DFT results

With a Pourbaix diagram (r²SCAN, with tabulated energies of ions and oxides), we obtain for BiCuOTe [P4/nmm, #129] a maximum percentage of non-O, non-H atoms lost to dissolution or gas evolution at pH 1 from −0.7 to 0.7 V of 100 %, a V(O-containing solid products)/V(parent) at maximum ΔG_pbx over −0.7 to 0.7 V, pH 1 of 0.0 and a maximum aqueous decomposition free energy ΔG_pbx between −0.7 and 0.7 V at pH 1 of 0.70 eV per atom.